Q: What unit cell volume has been measured for CsVCl3 (P63/mmc, Z = 2, diffraction)?
A: 267.9 Å³, or 26.79 Å³ per atom.

Q: What unit cell volume has been measured for HoSF (P4/nmm, 6 atoms per cell, diffraction)?
A: 96.65 Å³, or 16.11 Å³ per atom.

Q: What unit cell volume has been measured for Mg2TiO4 (cubic spinel, Fd-3m, Z = 8, ceramic, slowly cooled from 1000 C, X-ray diffraction)?
A: 603.4 Å³, or 10.77 Å³ per atom.

Task: give the experimental result for La2O3 (hexagonal, P-3m1, 5 atoms per cell).
Answer: unit cell volume 82.41 Å³, or 16.48 Å³ per atom

Task: give the experimental result for FeS2 (Pa-3, 12 atoms per cell, 295 K, diffraction).
Answer: unit cell volume 159 Å³, or 13.25 Å³ per atom

Task: give the experimental result for Na3PaF8 (I4/mmm, 24 atoms per cell, 100 K, diffraction).
Answer: unit cell volume 321.2 Å³, or 13.38 Å³ per atom

Q: What unit cell volume has been measured for La3Co2B2N3 (tetragonal, I4/mmm, 20 atoms per cell)?
A: 281.6 Å³, or 14.08 Å³ per atom.

Q: What unit cell volume has been measured for CeInAg2 (L21 type (Heusler), Fm-3m, 16 atoms per cell)?
A: 359.1 Å³, or 22.45 Å³ per atom.

Task: give the experimental result for K2PtBr6 (J1_1 (K2PtCl6 type), Fm-3m, Z = 4).
Answer: unit cell volume 1112 Å³, or 30.89 Å³ per atom

Q: What unit cell volume has been measured for Sr3CrN3 (P63/m, 14 atoms per cell, single crystal, single-crystal X-ray diffraction)?
A: 271.2 Å³, or 19.37 Å³ per atom.

Task: give the experimental result for MgZn2 (hexagonal Laves (MgZn2 type), P63/mmc, 12 atoms per cell, semicoherent disc precipitates in Mg alloy).
Answer: unit cell volume 198.6 Å³, or 16.55 Å³ per atom

Q: What unit cell volume has been measured for CoS (P63/mmc, 4 atoms per cell, diffraction)?
A: 50.86 Å³, or 12.72 Å³ per atom.

Q: What unit cell volume has been measured for Li6BeZrF12 (tetragonal, I41/amd, Z = 4)?
A: 803.7 Å³, or 10.05 Å³ per atom.

Q: What unit cell volume has been measured for LuIr2 (Fd-3m, Z = 8, diffraction)?
A: 414 Å³, or 17.25 Å³ per atom.

Q: What unit cell volume has been measured for Li2PrN5O15 (Pnnm, Z = 4, diffraction)?
A: 1119 Å³, or 12.16 Å³ per atom.

Q: What unit cell volume has been measured for Rb4GeP4Se12 (Pca21, 84 atoms per cell, 293 K, diffraction)?
A: 2535 Å³, or 30.18 Å³ per atom.

Task: give the experimental result for Sr2TiO4 (tetragonal Ruddlesden-Popper n=1, I4/mmm, Z = 2, ceramic, powder XRD).
Answer: unit cell volume 190.8 Å³, or 13.63 Å³ per atom

Q: What unit cell volume has been measured for RbFe2S3 (Cmcm, 24 atoms per cell, diffraction)?
A: 564.4 Å³, or 23.52 Å³ per atom.

Task: give the experimental result for MnSb (P63/mmc, 4 atoms per cell, diffraction).
Answer: unit cell volume 85.03 Å³, or 21.26 Å³ per atom

Q: What unit cell volume has been measured for Sr3Au2 (R-3, hexagonal axes, Z = 9, diffraction)?
A: 1467 Å³, or 32.59 Å³ per atom.

Q: What unit cell volume has been measured for Ho (hcp, P63/mmc, 2 atoms per cell, 298 K)?
A: 62.58 Å³, or 31.29 Å³ per atom.

Task: give the experimental result for Tm(SiPd)2 (I4/mmm, 10 atoms per cell).
Answer: unit cell volume 166 Å³, or 16.60 Å³ per atom

Q: What unit cell volume has been measured for RbYO2 (α-NaFeO2 type, R-3m, hexagonal axes, 12 atoms per cell)?
A: 204.5 Å³, or 17.04 Å³ per atom.

Q: What unit cell volume has been measured for LaCO3F (bastnäsite, P-62c, Z = 6, 723 K, powder X-ray diffraction)?
A: 447.4 Å³, or 12.43 Å³ per atom.